Simulation summary

As measured, MoN (P63mc) at ambient pressure has a volume of 10.01 Å³/atom (diffraction). With r²SCAN, we obtain for molybdenum mononitride (MoN) [P6₃/mmc] (at 3 GPa) an atomic volume of 9.9 A^3/atom. When BaCu3O4 (Cmmm) is measured, the volume is 14.80 Å³/atom (diffraction). Calculations on BaCu₃O₄ [Pm3̄n] with r2SCAN+U yield an atomic volume of 12.6 A^3/atom. Calculations on Ti₂Pt₆B [Fm3̄m] with GGA-PBEsol yield an atomic volume of 14.4 A^3/atom. With r²SCAN, we obtain for Cu₂BN [P3̄m1] an atomic volume of 10.7 A^3/atom. With r²SCAN, we obtain for CaMnFeGe₂ [P4/nmm] an atomic volume of 18.0 A^3/atom. With r²SCAN, we obtain for Nb₄Pt₃Rh [Pmmm] an atomic volume of 16.0 A^3/atom. Calculations on MgZrAuAg [F4̄3m] with mBEEF yield an atomic volume of 18.5 A^3/atom. Calculations on ordered GaP₀.₅As₀.₅ [P4̄m2] with GGA-PBEsol yield an atomic volume of 21.3 A^3/atom. Calculations on Mo₂Se₅ [C2/m] with r2SCAN+rVV10 yield an atomic volume of 22.2 A^3/atom. Calculations on Ba₂Ag₅GaAl₄ [Amm2] with r²SCAN yield an atomic volume of 22.1 A^3/atom. With rVV10, we obtain for Hg₃Sb₂Cl₂ [P1̄] an atomic volume of 34.1 A^3/atom. With HSE, we obtain for La₃AsS₂ [Immm] an atomic volume of 26.6 A^3/atom. Calculations on lithium tetraselenophosphate (Li₃PSe₄) [I4̄2m] with MACE-MPA-0 (machine-learned potential) yield an atomic volume of 24.2 A^3/atom. Calculations on Na₃In₃CrBr₈ [C2/m] with r2SCAN+U+rVV10 yield an atomic volume of 31.1 A^3/atom. With r²SCAN, we obtain for MgSn₂ [Fddd] an atomic volume of 24.8 A^3/atom. Calculations on MgLaPd₂Ge₂ [P3̄m1] with SevenNet-l3i5 (machine-learned potential) yield an atomic volume of 19.6 A^3/atom. Calculations on SbB3O6 [C2] with r²SCAN yield an atomic volume of 11.0 A^3/atom. Calculations on ZrFeZn₄ [F4̄3m] with r²SCAN yield an atomic volume of 14.7 A^3/atom. With r²SCAN, we obtain for ordered SrMg₀.₅Zn₂.₅ [Cmcm] an atomic volume of 23.0 A^3/atom. Calculations on ordered Ba₀.₅Sr₀.₅Si₂ [Pnma] with r²SCAN yield an atomic volume of 28.2 A^3/atom. With r²SCAN, we obtain for CrTi6S12 [C2/m] an atomic volume of 18.6 A^3/atom. With r²SCAN, we obtain for ZrCuGaGe [P4/nmm] an atomic volume of 16.5 A^3/atom. With r²SCAN, we obtain for In₄AsPSb₂ [Cm] an atomic volume of 30.9 A^3/atom. When ZrO2 (P21/c) is measured, the volume is 11.70 Å³/atom (diffraction). Calculations on zirconium dioxide (ZrO₂) [P3₁21] with rigid-ion Morse (force field) yield an atomic volume of 27.8 A^3/atom. With HSE, we obtain for Au3Mg4 [I4/mmm] (+3.6% biaxial strain in the (110) plane) an atomic volume of 19.6 A^3/atom. With r²SCAN, we obtain for LaCu5 [F-43m] an atomic volume of 15.2 A^3/atom. Calculations on Pr4As3 [I-43d] with r2SCAN+rVV10 yield an atomic volume of 26.6 A^3/atom. With LDA, we obtain for BaMgTe2 [P4/mmm] an atomic volume of 34.5 A^3/atom. Calculations on Ag2PbCl4 [C2/m] with PET-MAD-S 1.6 (machine-learned potential) yield an atomic volume of 27.7 A^3/atom. With r²SCAN, we obtain for Zr₆WRh₅ [Immm] an atomic volume of 17.8 A^3/atom. Calculations on Mg30MnVO32 [P4/mmm] with r2SCAN+U yield an atomic volume of 9.4 A^3/atom. With r²SCAN, we obtain for CeNbC2 [Pnma] an atomic volume of 14.4 A^3/atom.